orthorhombic MnRuCu₃As [Pmc2₁, No. 26] by r2SCAN → density 8.85 g/cm³, energy above competing phases 49 meV/atom, cohesive energy 4.16 eV/atom, states at Fermi level 0.28 per eV per atom
monoclinic CaV₄O₈ [Cm, No. 8] by r2SCAN+U → elastic constant (C46) 0.4 GPa
orthorhombic La₃Pd₂Al₉ [Immm, No. 71] by r2SCAN → bulk modulus 80 GPa
rhombohedral La₃Pt₄ [R3̄, No. 148] by r2SCAN → states at the Fermi level 0.46 per eV per atom
amorphous Hf₀.₆Mg₀.₂₃Ti₀.₁₂Si₀.₀₅O₁.₇₇ by r2SCAN+rVV10 (remark: a learned potential made the glass) → harmonic heat capacity (100 K) 0.136 J/(g K), harmonic heat capacity (150 K) 0.210 J/(g K), harmonic heat capacity (200 K) 0.269 J/(g K), harmonic heat capacity (250 K) 0.313 J/(g K), harmonic heat capacity (300 K) 0.346 J/(g K), harmonic heat capacity (400 K) 0.389 J/(g K)
cubic Ti₂VAl [Fm3̄m, No. 225] by r2SCAN → mean Bader charge (Ti) 0.80 e, mean Bader charge (V) -0.42 e, mean Bader charge (Al) -1.18 e
tetragonal Pd₅InP (100) [P4/mmm, No. 123], Pd₃P termination above Pd₂In and, on the other side, Pd₂In termination above Pd₃P by r2SCAN → mean surface energy 1.48 J/m², mean tensile surface stress averaged over directions 1.7 N/m
Li2O2 [Cmce] by r2SCAN → energy above hull 56 meV/atom, cohesive energy 3.68 eV/atom, density 2.23 g/cm³ [expt.: Li2O2 (P63/mmc): density 2.31 g/cm³]
amorphous Ta₀.₇₆Ni₀.₁₂Si₀.₁₂ by r2SCAN (remark: a learned potential made the glass) → harmonic heat capacity (100 K) 0.114 J/(g K), harmonic heat capacity (150 K) 0.138 J/(g K), harmonic heat capacity (200 K) 0.149 J/(g K), harmonic heat capacity (250 K) 0.155 J/(g K), harmonic heat capacity (300 K) 0.159 J/(g K), harmonic heat capacity (400 K) 0.163 J/(g K)
rhombohedral HfZr₃I₈ [R3m, No. 160] by GLLB-SC → calculated band gap 0.99 eV
trigonal K₂IrAgH₆ [P3̄m1, No. 164] by r2SCAN → field gradient Vzz (K) 2.52 ×10²¹ V/m², field gradient's asymmetry (K) 0.00, quadrupole coupling size (K) 3.68 MHz, highest NQR line (K) 1.84 MHz, field gradient Vzz (Ag) -22.7 ×10²¹ V/m², field gradient's asymmetry (Ag) 0.00
Co6NiPt5 [Immm] by r2SCAN + SOC → magnetic anisotropy constant 2.49 MJ/m³, magnetic anisotropy field 5.6 T, magnetic hardness parameter 1.57, bound on the energy product 250 kJ/m³, spin magnetisation 1.12 T
Fr2NaMoF6 [Fm-3m] by r2SCAN+U → electron density of states mass 0.25 m_e, effective density of conduction states at 300 K 3.1e+18 per cm³, distance to the next conduction band of its spin 0.65 eV, distance to the conduction bottom of the other spin 0.23 eV, hole mass 24 m_e, hole density of states mass 26 m_e
monoclinic SrP₄ [P2₁/c, No. 14] by r2SCAN → lowest optical phonon at the zone centre (negative if imaginary) 42.17 cm⁻¹, mean lattice thermal conductivity at 300 K 2.469 W/(m K), mean lattice thermal conductivity at 300 K with a single isotope of each element 2.472 W/(m K)
Sc2O3 [Ia-3], W migration by the interstitial mechanism, bixbyite, charge +2, unpaired electrons: 2 by r2SCAN → migration barrier (in all three dimensions) 2.66 eV
D022 VNi₃ by LDA → volume 10.4 Å³ per atom [expt.: volume 11.31 Å³/atom (diffraction)]
HfPd2 [I4/mmm] by r2SCAN → volume 16.8 Å³ per atom
SrCaNiF6 [P-31c] by r2SCAN+U → electrons per atom (filled shells, Ni 3d) 8.1, band centre from the valence band top (filled shells, Ni 3d) -1.35 eV, electrons per atom (filled shells, F 2p) 5.8, band centre from the valence band top (filled shells, F 2p) -2.41 eV
tetragonal SrBe₂N₂ [I4/mcm, No. 140], La dopant on a Sr site, in the growth that favours it most by r2SCAN with HSE06 band edges → formation energy with Fermi level in mid gap -1.14 eV
monoclinic Hg₂Cd₂ZnTe₅ [Cm, No. 8], neutral vacancy on the Hg sublattice, Hg-rich by r2SCAN+rVV10 → defect formation energy 1.44 eV
cubic ScPtZnAl [F4̄3m, No. 216] by r2SCAN → mean Bader basin volume (Sc) 10.1 Å³, mean Bader basin volume (Pt) 28.1 Å³, mean Bader basin volume (Zn) 16.3 Å³, mean Bader basin volume (Al) 9.2 Å³
hexagonal Y₂AgAuO₄ [P6̄m2, No. 187], n-type carriers by HSE06 + SOC → highest power factor over relaxation time (with a coefficient of at least 100 microvolt per K, 300 K) 4.7 ×10¹⁰ W/(m K² s)
orthorhombic Ba₂CuSi [Amm2, No. 38] by r2SCAN → states at the Fermi level 0.65 per eV per atom
rhombohedral Co₂UN₂ [R3̄m, No. 166] by r2SCAN → volume 13.7 Å³ per atom
monoclinic NaFe₂Mo₂O₈(OH)·H₂O [Cm, No. 8] by HSE06 → calculated least direct gap 2.74 eV
Bi₂Te₃/GaSe bilayer by r2SCAN+rVV10 with HSE06 band edges (remark: this method failed a lab check: barrier for holes) → hole barrier from the lower sheet into the upper -0.729 eV
cubic Ag₃CrO₄F [P4̄3m, No. 215] by r2SCAN → electrons per atom (filled shells, Ag 4d) 9.9, band centre from the valence band top (filled shells, Ag 4d) -1.73 eV, electrons per atom (filled shells, Cr 3d) 3.9, band centre from the valence band top (filled shells, Cr 3d) -4.89 eV, electrons per atom (filled shells, O 2p) 4.8, band centre from the valence band top (filled shells, O 2p) -3.90 eV
hexagonal YSi₂ [P6/mmm, No. 191], Pd dopant on a Si site, 1 in 16 by PET-OMAD-S (machine-learned potential) → substitution energy -2.40 eV
tetragonal Ti₂Ta₂AgCu₅ [P4mm, No. 99] by WC (remark: doubtful: it includes the strain energy of another functional's geometry) → energy of formation 0.05 eV per atom
orthorhombic MgTe [Cmcm, No. 63] by r2SCAN+rVV10 → field gradient Vzz (Mg) 0.62 ×10²¹ V/m², field gradient's asymmetry (Mg) 0.09, quadrupole coupling size (Mg) 2.97 MHz, highest NQR line (Mg) 0.891 MHz, field gradient Vzz (Te) -3.44 ×10²¹ V/m², field gradient's asymmetry (Te) 0.25
beta-Ge3N4 [P63/m], P on N's site, site 6h at 0.33 0.3 0.25 by r2SCAN with HSE06 band edges → zero phonon line (electron capture at charge +1) 2.67 eV, relaxation energy (electron capture at charge +1) 0.90 eV, mean phonon energy (electron capture at charge +1) 50 meV, lower bound on the Huang Rhys factor (electron capture at charge +1) 18.2, classical barrier to nonradiative capture (electron capture at charge +1) 0.86 eV, emission peak if radiative (electron capture at charge +1) 1.77 eV
monoclinic Y₂IrGa₃ [Cm, No. 8] by r2SCAN → elastic constant (C44) 55.7 GPa, elastic constant (C55) 41.4 GPa, elastic constant (C66) 59.3 GPa, elastic constant (C15) -1.6 GPa, elastic constant (C25) 13.2 GPa, elastic constant (C35) 5.3 GPa